Within PBEsol, harmonic, Ca1 Ni1 Si3 (space group I4mm, No. 107) is found to have a ratio of the lowest phonon gap's upper edge to its lower (1 if there is no gap) by PBEsol of 1, a zero-point energy by PBEsol of 44.9 meV per atom and a vibrational entropy at 298 K by PBEsol of 123.0 J/(mol K).

B2 IrAl (at 2.5 GPa) was studied in GGA-PBE, where its mean linear thermal expansion coefficient at 300 K equals 7.941 10⁻⁶/K, its mean Grüneisen parameter at 300 K equals 2.086, its heat capacity at constant pressure at 300 K equals 45.74 J/(mol K) and its entropy at 298.15 K equals 55.78 J/(mol K).

Within PBEsol, quasi-harmonic to first order, at constant pressure, Ho3MgC (space group Pm-3m) is found to have a heat capacity at constant pressure at 300 K by PBEsol of 121.5 J/(mol K).

B4 Rh4 Tm1 (space group P4_2/nmc, No. 137) was studied in r²SCAN, quasi-harmonic to first order, at constant pressure, with the electrons' part, if any, where its heat capacity at constant pressure at 300 K by r2SCAN equals 190.8 J/(mol K).

ordered Si0.25Ge0.75O2 (space group Immm, No. 71) was studied in GGA-PBEsol, where its mean linear thermal expansion coefficient at 300 K equals 5.375 10⁻⁶/K, its mean Grüneisen parameter at 300 K equals 1.245, its heat capacity at constant pressure at 300 K equals 50.13 J/(mol K) and its entropy at 298.15 K equals 38.07 J/(mol K).

Within PET-OMAD-S (machine-learned potential), D022 niobium trialuminide (NbAl3) is found to have a mean linear thermal expansion coefficient at 300 K of 13.89 10⁻⁶/K, a mean Grüneisen parameter at 300 K of 2.036, a heat capacity at constant pressure at 300 K of 90.56 J/(mol K) and an entropy at 298.15 K of 94.36 J/(mol K).

F6 V1 Zr1 (space group Fm-3m, No. 225) was studied in PET-OMat, harmonic (on a structure that the potential relaxed and DFT didn't), where its ratio of the lowest phonon gap's upper edge to its lower (1 if there is no gap) by a learned potential equals 1.07, its zero-point energy by a learned potential equals 49.3 meV per atom, its vibrational entropy at 298 K by a learned potential equals 212.0 J/(mol K) and its harmonic heat capacity at 298 K by a learned potential equals 168.8 J/(mol K).

As measured, GeP (C2/m) has a standard entropy of 63 J/(mol K) (298.15 K). Within a learned potential, harmonic, on a structure that the potential relaxed and DFT didn't, GeP (germanium phosphide) (space group P4/mmm, No. 123) is found to have a ratio of the lowest phonon gap's upper edge to its lower (1 if there is no gap) by a learned potential of 1.44, a zero-point energy by a learned potential of 37.5 meV per atom and a vibrational entropy at 298 K by a learned potential of 59.8 J/(mol K).

When SiC (6H, P63mc) is measured, the linear thermal expansion coefficient is 4.5 10⁻⁶/K (in the basal plane, 300 to 1350 K) and the heat capacity is 27.6 J/(mol K) (300 K). When SiC (phase not stated) is measured, the linear thermal expansion coefficient is 4.7 10⁻⁶/K (average) and the Grüneisen parameter is 0.76 (300 K). When SiC (α, hexagonal, P63mc) is measured, the linear thermal expansion coefficient is 4.8 10⁻⁶/K (single crystal, along c, 293 to 1073 K). SiC (silicon carbide) (space group P3m1, No. 156) was studied in PET-OMAD-S (machine-learned potential), where its lowest optical phonon at the zone centre (negative if imaginary) equals 161.0 cm⁻¹, its mean linear thermal expansion coefficient at 300 K equals 2.472 10⁻⁶/K, its thermal expansion coefficient across the c axis at 300 K equals 2.199 10⁻⁶/K, its thermal expansion coefficient along the c axis at 300 K equals 3.018 10⁻⁶/K, its mean Grüneisen parameter at 300 K equals 0.721 and its heat capacity at constant pressure at 300 K equals 27.36 J/(mol K).

Within PET-OMAD-S (machine-learned potential), Co1 Si1 V1 (space group F-43m, No. 216) is found to have a lowest optical phonon at the zone centre (negative if imaginary) of 314.7 cm⁻¹, a mean linear thermal expansion coefficient at 300 K of 6.057 10⁻⁶/K, a mean Grüneisen parameter at 300 K of 1.311, a heat capacity at constant pressure at 300 K of 63.93 J/(mol K) and an entropy at 298.15 K of 60.60 J/(mol K).

PrNi5As3 (space group Cmcm) was studied in a learned potential, quasi-harmonic to first order, at constant pressure, on a structure that the potential relaxed and DFT didn't, where its heat capacity at constant pressure at 300 K by a learned potential equals 213.3 J/(mol K).

Within a learned potential, quasi-harmonic to first order, at constant pressure, on a structure that the potential relaxed and DFT didn't, Sr3Mg3CuHg2 (space group P-62m) is found to have a heat capacity at constant pressure at 300 K by a learned potential of 228.6 J/(mol K).

Within PBEsol, quasi-harmonic to first order, at constant pressure, Cl1 F4 K2 La1 (space group P4/mmm, No. 123) is found to have a heat capacity at constant pressure at 300 K by PBEsol of 193.6 J/(mol K).

Within GGA-PBEsol, Ag3 Mg4 Ni1 Sb4 (space group P-43m, No. 215) is found to have a mean linear thermal expansion coefficient at 300 K of 15.32 10⁻⁶/K, a mean Grüneisen parameter at 300 K of 1.773, a heat capacity at constant pressure at 300 K of 294.2 J/(mol K) and an entropy at 298.15 K of 439.7 J/(mol K).

Ge3 Mn2 O8 (space group R-3m, No. 166) (element: Ge) was studied in harmonic phonons (r²SCAN+U+rVV10, with PBEsol+U's Born charges), where its ratio of the lowest phonon gap's upper edge to its lower (1 if there is no gap) by r2SCAN+U equals 1.01, its zero-point energy by r2SCAN+U equals 74.6 meV per atom, its vibrational entropy at 298 K by r2SCAN+U equals 205 J/(mol K), its harmonic heat capacity at 298 K by r2SCAN+U equals 235 J/(mol K), its mean frequency of Ge's vibrations by r2SCAN+U equals 284 cm⁻¹ and its mean force constant of Ge by r2SCAN+U equals 439 N/m.

Within a learned potential, harmonic, on a structure that the potential relaxed and DFT didn't, BaTlPbH (space group P3m1) (element: Ba) is found to have a ratio of the lowest phonon gap's upper edge to its lower (1 if there is no gap) by a learned potential of 1.14, a zero-point energy by a learned potential of 43.7 meV per atom, a vibrational entropy at 298 K by a learned potential of 163.6 J/(mol K), a mean frequency of Ba's vibrations by a learned potential of 74 cm⁻¹ and a root-mean-square displacement of Ba along one axis at 298 K by a learned potential of 0.127 Å.

Nb1 Sn1 Ta1 (space group Cmcm, No. 63) (element: Sn) was studied in r²SCAN, harmonic, at constant volume, where its harmonic heat capacity at 298 K by r2SCAN equals 71.4 J/(mol K).

As measured, BAs (F-43m) has a linear thermal expansion coefficient of 4.2 10⁻⁶/K (298 K, X-ray diffraction), a Grüneisen parameter of 0.82 (295 K, from measured expansion), a heat capacity of 31.4 J/(mol K) (zincblende, 300 K) and a standard entropy of 31.5 J/(mol K) (298 K). cubic BAs (space group F-43m) was studied in GGA-PBE, where its mean linear thermal expansion coefficient at 300 K equals 4.356 10⁻⁶/K, its mean Grüneisen parameter at 300 K equals 0.838, its heat capacity at constant pressure at 300 K equals 34.84 J/(mol K) and its entropy at 298.15 K equals 31.90 J/(mol K).

TiVSi4 (space group F222) was studied in PBEsol, harmonic, where its ratio of the lowest phonon gap's upper edge to its lower (1 if there is no gap) by PBEsol equals 1, its zero-point energy by PBEsol equals 55.0 meV per atom, its vibrational entropy at 298 K by PBEsol equals 116.4 J/(mol K) and its harmonic heat capacity at 298 K by PBEsol equals 125.4 J/(mol K).

ThTe (space group Pm-3m) was studied in PBEsol, harmonic, where its ratio of the lowest phonon gap's upper edge to its lower (1 if there is no gap) by PBEsol equals 1, its zero-point energy by PBEsol equals 19.4 meV per atom and its vibrational entropy at 298 K by PBEsol equals 86.2 J/(mol K).

Within PBEsol, quasi-harmonic to first order, at constant pressure, DyAs (dysprosium arsenide) (space group Fm-3m, No. 225) is found to have a heat capacity at constant pressure at 300 K by PBEsol of 48.8 J/(mol K).

Within PET-OMAD-S (machine-learned potential), SnSi3 (space group P-4m2) is found to have a lowest optical phonon at the zone centre (negative if imaginary) of 84.42 cm⁻¹, a mean linear thermal expansion coefficient at 300 K of 3.249 10⁻⁶/K, a mean Grüneisen parameter at 300 K of 0.452, a heat capacity at constant pressure at 300 K of 85.84 J/(mol K) and an entropy at 298.15 K of 106.36 J/(mol K).

In the lab, Mg (P63/mmc) shows a linear thermal expansion coefficient of 26 10⁻⁶/K (293 to 373 K), a linear thermal expansion coefficient of 27 10⁻⁶/K (hexagonal, in the basal plane, 298 K), a linear thermal expansion coefficient of 26 10⁻⁶/K (along c, 293 K), a Grüneisen parameter of 1.55 (hcp, 293 K) and a heat capacity of 24.9 J/(mol K) (hcp, 293 K). alpha-magnesium (Mg) was studied in PET-OMAD-S (machine-learned potential), where its lowest optical phonon at the zone centre (negative if imaginary) equals 127.1 cm⁻¹, its mean linear thermal expansion coefficient at 300 K equals 27.08 10⁻⁶/K, its thermal expansion coefficient across the c axis at 300 K equals 27.72 10⁻⁶/K, its thermal expansion coefficient along the c axis at 300 K equals 25.79 10⁻⁶/K, its mean Grüneisen parameter at 300 K equals 1.656 and its heat capacity at constant pressure at 300 K equals 24.44 J/(mol K).

ordered Ge0.125Si0.875 (space group P3m1, No. 156) was studied in PET-OMAD-S (machine-learned potential), where its entropy at 298.15 K equals 22.12 J/(mol K).